- NiTiTeO6 (P-31c): HSE06 Λ at κ_cum/κL = 0.5 (HSE06 phonon BTE, 300 K) 29.5 nm, fraction of the scattering of heat-carrying phonons arising from four-phonon (4ph) processes in an HSE06 Boltzmann transport calculation at 300 K 7.0 %, fraction of bulk lattice thermal conductivity retained at a grain size of 50 nm at 300 K (HSE06) 61.3 %
- Cmc21 Ca3Ti2O7(100) on Fm-3m HoN(100): r2SCAN+rVV10 work of separation W_sep 0.96 J/m2, shortest film–substrate distance 2.30 Å, dipole-induced potential shift at the interface -1.04 eV
- monoclinic cesium silver calcium bromide Cs2Ag2CaBr6 (C2/m): r2SCAN+rVV10 energy above the convex hull 55 meV atom⁻¹, atomization energy per atom 3.23 eV atom⁻¹, ρ 4.32 g/cc
- cubic CaAg4Sn12 intermetallic (Im-3), tin-119 Mössbauer spectra: r2SCAN chemical isomer shift of tin relative to SnO2 or CaSnO3 2.35 mm/s, Mössbauer quadrupole splitting of tin 0.53 mm/s, EFG Vzz (Sn) -5.93 ×10²¹ V/m², electric field gradient asymmetry η at the tin nucleus 0.69
- trigonal osmium arsenide Os3As2 (P-3m1): optB88-vdW lowest optical phonon frequency at Γ (imaginary shown as negative) 79.35 1/cm
- α-GeS, (0 0 1) surface plane, S-terminated, with Ge beneath, from the bulk band edges: r2SCAN+rVV10 E_vac − E_CBM 4.3 eV; vs observed: GeS (Pnma): surface electron affinity 4.11 eV (photoemission ionisation energy minus band gap)
- orthorhombic tantalum palladium selenide Ta2Pd3Se8 (Pbam), interstitial Se: r2SCAN with HSE06 band edges trap level Et − Ev (1+/2+) 0.05 eV, trap depth Ec − Et (1+/2+) 1.19 eV, trap level Et − Ev (0/1+) 0.10 eV, trap depth Ec − Et (0/1+) 1.13 eV
- Ba3Cu2Zn2As4 (P-3m1): r2SCAN+rVV10 vib. free energy (50 K) 22 meV atom⁻¹, vib. free energy (100 K) 17 meV atom⁻¹, vib. free energy (200 K) -8 meV atom⁻¹, vib. free energy (298 K) -44 meV atom⁻¹, vib. free energy (600 K) -199 meV atom⁻¹, vib. free energy (1000 K) -464 meV atom⁻¹
- glassy Sb–Se–S (32 at.% Sb, 63 at.% Se and 5 at.% S): r2SCAN+rVV10 (remark: a learned potential made the glass) mass density 5.06 g/cc
- orthorhombic ClO2F (P212121), (1 0 1) surface plane: r2SCAN E_surf 0.0 J/m2
- InCuFe2S4 (I-42m): PBEsol electronic DOS in a window of about ±0.2 eV centered on the Fermi energy 0.859 states/eV per atom, max. atomic spin moment ms 2.692 Bohr magnetons
- orthorhombic RhGeTe (Pbca): r2SCAN electron effective mass along a 0.31 m₀, conduction-band effective mass along b 0.68 m₀, effective mass of electrons along the crystallographic c axis 1.1 m₀
- hexagonal titanium arsenide Ti5As3 (P63/mcm), (11-22) surface plane: r2SCAN WF 3.8 eV
- GdInO3 (10-10) [P63cm] with a KAs (001) [P212121] overlayer: r2SCAN+rVV10 work of separation W_sep 0.953 J/m2, shortest film–substrate distance 2.45 Å, dipole-induced potential shift at the interface -1.96 eV
- CdTe (110) [F-43m]/InGaSb2 (100) [P-4m2] [zincblende (110)]: r2SCAN+rVV10 with dielectric-dependent hybrid r2SCAN band edges (remark: not checked against measurements) ΔEv (film relative to the substrate) -1.05 eV, ΔEc (film relative to the substrate) 0.51 eV
- rhombohedral lithium nickel oxide LiNi8O9 (R-3), double counting: following, bands: r2scan, kelvin: 600, wavelength: 5000: r2SCAN+DMFT at 600 K with no U on the anions, paramagnetic, from the conductivity under 0.5 eV plasma energy from the DMFT conductivity integrated up to 0.5 eV 1.93 eV
- triclinic C11H11N3O (P-1): r2SCAN+rVV10 shifted to the HSE06 gap direct absorption onset at α = 1 μm⁻¹ 4.64 eV, computed absorption onset relative to the band gap 0.08 eV, direct absorption onset at α = 10 μm⁻¹ 4.92 eV, absorption coefficient at 589 nm from direct transitions 0.00 per μm, photovoltaic efficiency limit of a 0.5 μm film from direct optical transitions 0.0 %
- monoclinic Zn4(P2S6)3 (C2/m), H interstitial: HSE06 trap level Et − Ev (1-/1+) 1.70 eV, trap depth Ec − Et (1-/1+) 1.07 eV
- SiGe (110) [F-43m] with a CuRhO2 (10-14) [R-3m] overlayer: r2SCAN+rVV10 shortest film–substrate distance 1.62 Å
- rhombohedral Ba3As2O8 (R-3m): HSE06+BSE Eb^exc of the direct-exciton ground state 1.087 eV, index of refraction n at a wavelength of 589 nm accounting for electron-hole attraction 1.908
- Sc3IrSi3 (Pnma): r2SCAN density of states at the Fermi level 0.48 per eV per atom
- triclinic C12H28O4P2Se4 (P-1): HSE06 computed band-gap energy 3.3 eV
- Ca3Zn4Ge4 (Immm): r2SCAN mean Bader charge on calcium atoms 1.41 e, mean Bader charge on zinc atoms -0.07 e, mean Bader charge on germanium atoms -0.99 e
- orthorhombic SnSi2CGe2 (Imm2): r2SCAN+rVV10 (remark: doubtful: it includes the strain energy of another functional's geometry) formation energy from the elements 0.4 eV atom⁻¹
- tetragonal VMoPt2 intermetallic (P4/mmm): r2SCAN density of states at the Fermi level with spin-orbit coupling 0.69 per eV per atom
- tetragonal MgPd15Bi4 intermetallic (P4/mmm): r2SCAN density of states at the Fermi level 0.42 per eV per atom
- orthorhombic vanadium oxide VO2 (Pca21): r2SCAN+U bulk modulus K 233 GPa; vs observed: VO2 (monoclinic M1, P21/c): bulk modulus 213 GPa (300 K, high-pressure powder XRD)
- monoclinic sodium uranium plutonium nitride Na3U2PuN6 (C2/m): HSE06 computed band-gap energy 2.0 eV
- tetragonal rubidium manganese tin sulfide Rb2MnSnS4 (I-4): r2SCAN+rVV10 Néel point 13 K, mean-field estimate of the ordering temperature 24 K, Weiss temperature θW -60 K, magnon energy bandwidth 4.3 meV, largest spin-wave velocity 2.8 km/s, minimum magnon velocity v_min 0.93 km/s
- θ-Al2O3, complex of a F-for-O substitution and a Ga-for-Al substitution: HSE06 (remark: shallow levels aren't counted) maximum stable charge 1 e, minimum stable charge -1 e
- orthorhombic ordered Mg0.5Zn0.5S (Pna21): HSEsol (remark: without LO-TO splitting) highest phonon wavenumber at q = 0 (without LO–TO splitting) 367 1/cm
- hexagonal yttrium palladium antimonide YPd2Sb (P63/mmc): r2SCAN+SOC (remark: doubtful: it includes the strain energy of another functional's geometry) formation energy from the elements -0.9 eV atom⁻¹